Simulation summary

Ga3AlAs3Bi [R3m]; HSE06 hybrid DFT; calculated Eg 0.00 eV
Pt3GaO8 [R-3m, no. 166]; r2SCAN+rVV10; Drude plasma energy ħΩ_p 0.99 eV; vF,rms 1.00 ×10⁵ m/s; ρλ 56.0 ×10⁻¹⁶ Ω m²; minimum plasma frequency 0.55 eV; Drude plasma energy (maximum over directions) 1.15 eV; figure of merit ρλ along the optimal transport axis 42.1 ×10⁻¹⁶ Ω m²
Ag3Cu2NiIn2 [R3m], at 5 GPa; r2SCAN meta-GGA; ΔV/V0 -3.904 %
AgTaMoO6 [P-31c, no. 163]; r2SCAN meta-GGA; mean net atomic charge of Ag from Bader analysis 0.87 e; mean net atomic charge of Ta from Bader analysis 2.99 e; mean net atomic charge of Mo from Bader analysis 2.82 e; mean net atomic charge of O from Bader analysis -1.11 e
MgZn3Se3Te [R3m, no. 160]; r2SCAN meta-GGA; effective mass of electrons 0.15 m₀
Ca3NiMnO6 [R-3c, no. 167]; r2SCAN+U; effective mass of electrons 4.30 m₀
Cu5Cr2O2(PO4)4 [C2]; r2SCAN+U; distance to the convex hull 0.0 meV per atom; mass per unit volume 4.35 g/cm3
LaCuO3 [R-3c, no. 167], Hg substituting for Cu, 1 in 8; BEEF-vdW; density of states within about 0.4 eV of the Fermi energy 0.272 states/eV per atom
HfRu4Zn2Ge [P4/mmm]; DFT (PBEsol); lowest zone-center optical phonon frequency (negative if imaginary) 89.68 cm⁻¹
CrAs2Se6 [R3, no. 146]; HSE06 hybrid DFT; net magnetic moment μ 0.22 Bohr magnetons per atom
zinc-blende InP, complex of Be substituting for In and Si substituting for In; HSE06 hybrid DFT (remark: shallow levels aren't counted); lowest-energy charge state throughout the bandgap 0 e
(210)-oriented Al4SnO7 surface [Pmn2_1, no. 31], top layer AlO3, then Al, from the bulk band edges; HSE06 hybrid DFT; conduction band minimum below the vacuum level 2.90 eV
Sr2Pd3Bi4 [I4/mmm, no. 139]; r2SCAN+rVV10; closest Pd–Bi contact distance 2.70 Å; closest Sr–Pd contact distance 3.32 Å
Ni4CuSb [C2/m, no. 12]; r2SCAN meta-GGA; bulk modulus K 187 GPa
FePd4Au5 [C2/m, no. 12]; r2SCAN meta-GGA; Vzz at the Fe nucleus -4.61 ×10²¹ V/m²; electric field gradient asymmetry η at the iron nucleus 0.43
LaRhO3(001)/tetragonal BaTiO3(110); r2SCAN+rVV10; separation work 3.07 J/m²; minimum interfacial distance 1.98 Å; interfacial dipole shift -0.0505 eV
Ba4InTaO8 [Cmmm, no. 65], electrons; HSE06 + SOC; Seebeck coefficient (1e+18 cm⁻³ doping, 900 K) -650 uV/K; Seebeck coefficient (1e+19 cm⁻³ doping, 900 K) -453 uV/K; Seebeck coefficient (1e+20 cm⁻³ doping, 900 K) -265 uV/K; Seebeck coefficient (1e+21 cm⁻³ doping, 900 K) -110 uV/K
Ba2Pd6InP [R-3m, no. 166]; r2SCAN meta-GGA; Vzz at the Ba nucleus -1.26 ×10²¹ V/m²; electric field gradient asymmetry η at the barium nucleus 0.00; Ba NQCC (absolute value) 7.18 MHz; highest NQR transition frequency for Ba 3.59 MHz; Vzz at the In nucleus -28.8 ×10²¹ V/m²; electric field gradient asymmetry η at the indium nucleus 0.00
ZrAl8C7 [R-3m]; r2SCAN meta-GGA; volume-normalized absorption cross section of a small nanosphere in water (400–700 nm) 8.3 μm²/μm³; volume-normalized absorption cross section of a small nanosphere in water (700–1350 nm) 1.1 μm²/μm³
TmPt2 [Fd-3m]; r2SCAN+D4; atomic volume 18.1 A^3/atom; vs measured: volume = 17.97 Å³/atom (diffraction)
Sr3Ga2N4 [Pnna]; r2SCAN meta-GGA; formation energy -0.79 eV/atom
YRh4Ge2 [Pnma]; DFT (PBEsol); ħω_max 35 meV
Na2YSbTe4 [P2/m, no. 10]; DFT (PBEsol); lowest zone-center optical phonon frequency (negative if imaginary) 39.82 cm⁻¹
SiSe2 [P2_1/c, no. 14], Al substituting for Si, site 4e at 0.16 0.15 0.28; r2SCAN+rVV10 with HSE06 band edges (remark: further charges may be stable); (0/-) level relative to the valence band maximum 0.84 eV; (0/-) level's depth below the conduction band minimum 2.25 eV